With HSE06, we obtain for intermetallic CaZnSn (P4/nmm) a computed band gap of 0.0 eV.
Calculations on ordered Mg0.5Zn0.5Se (Pmn2_1) with HSE06 yield a computed band gap of 2.9 eV.
Calculations on Ti3NiRh2 (P4/mmm) (on the lattice of Ti3IrRh2) with HSE06 yield a computed band gap of 0.0 eV.
Calculations on ZnCm6Si2S14 (P3) with r2SCAN yield a computed band gap of 2.4 eV.
With DD-r2SCANH with spin-orbit coupling, we obtain for Bi4O7 (P-1) a computed band gap of 2.7 eV. In experiments on Bi4O7 (P-1), the band gap is 1.82 eV (powder, UV-vis diffuse reflectance).
With r2SCAN-L, we obtain for germanium diselenide (R-3m) (at the lattice parameters of HfSe2) a computed band gap of 0.0 eV. In the lab, unstrained GeSe2 (amorphous, glass) shows an optical gap of 2.24 eV (approximate).
Calculations on GePo (R3m) with HSE06 (remark: without spin-orbit coupling) yield a computed band gap of 0.3 eV.
With DD-r2SCANH+SOC, we obtain for potassium niobium sulfide (K3NbS4) (I-43m) a computed band gap of 4.1 eV.
With PBEsol, we obtain for Cd3ZnSe4 (P-43m) (at 10 GPa) a computed band gap of 0.9 eV.
With r2SCAN+rVV10, we obtain for O9SeTe2 (P-3c1) a computed band gap of 1.7 eV.
Calculations on AsHNaRb (P3m1) with DSH yield a computed band gap of 2.0 eV.
With HSE06, we obtain for GaO4PbSb (P4_2/m) a computed band gap of 3.0 eV.
Calculations on C16H11N3O2 (P-1) with HSE06 yield a computed band gap of 2.0 eV.
With HSE06, we obtain for CdZnS2 (P3m1) a computed band gap of 2.5 eV.
Calculations on H12O12ScY3 (Pm) with vdW-DF3-opt2 yield a computed band gap of 3.8 eV.
With HSE06, we obtain for lead mercury sulfide (PbHg2S3) (P3m1) (at the lattice parameters of PbCd2S3) a computed band gap of 1.3 eV.
With HSE06, we obtain for CsNaTiSe3 (Cmcm) a computed band gap of 1.8 eV.
With revTPSS, we obtain for BaLa4Ag5 (P4/mmm) a computed band gap of 0.0 eV.
Calculations on magnesium beryllium selenide (MgBe2Se3) (Cc) with G0W0 with spin-orbit coupling yield a computed band gap of 4.3 eV.
Calculations on ordered Ba0.5Sr0.5As3 (Cm) with HSE06 yield a computed band gap of 0.0 eV.
With HSE06, we obtain for CoGaBrCl4 (P-1) a computed band gap of 3.9 eV.
With HSEsol, we obtain for MoPt (Pmma) a computed band gap of 0.0 eV.
Calculations on C22H18N2O2S4 (P2_1/c) with HSE06+D3(BJ) yield a computed band gap of 2.1 eV.
With HSE06, we obtain for potassium gadolinium niobium oxide (KGd2NbO6) (C2/m) a computed band gap of 5.3 eV.
With DD-RSH-CAM+SOC, we obtain for YCuSnS3 (P21/m) (+3% biaxial strain in the (001) plane, other dimensions held) a computed band gap of 2.3 eV.
With r2SCAN, we obtain for intermetallic ScFe2Ga4 (I4/mmm) a computed band gap of 0.0 eV.
Calculations on ordered K0.4Li0.6Br (C2/m) with DD-r2SCANH yield a computed band gap of 7.4 eV.
With LDA, we obtain for HfNb2Se5Te (Cm) a computed band gap of 0.0 eV.
With r2SCAN, we obtain for the (100) surface plane of yttrium aluminum silicide (Y2Al3Si2) (C2/m) (t_film = 14.9 Å) a computed band gap of 0.0 eV.
Calculations on Ca2Sn (Pnma) with GW (G0W0@r2SCAN) yield a computed band gap of 0.6 eV. As measured, it has a band gap of 0.9 eV (298 K, from conductivity slope or optical absorption edge, not stated which).
With HSE06, we obtain for gadolinium bismuth copper oxide (GdBiCuO4) (I4mm) a computed band gap of 2.5 eV.
Calculations on GeI3 (R-3) with mTASK yield a computed band gap of 3.0 eV.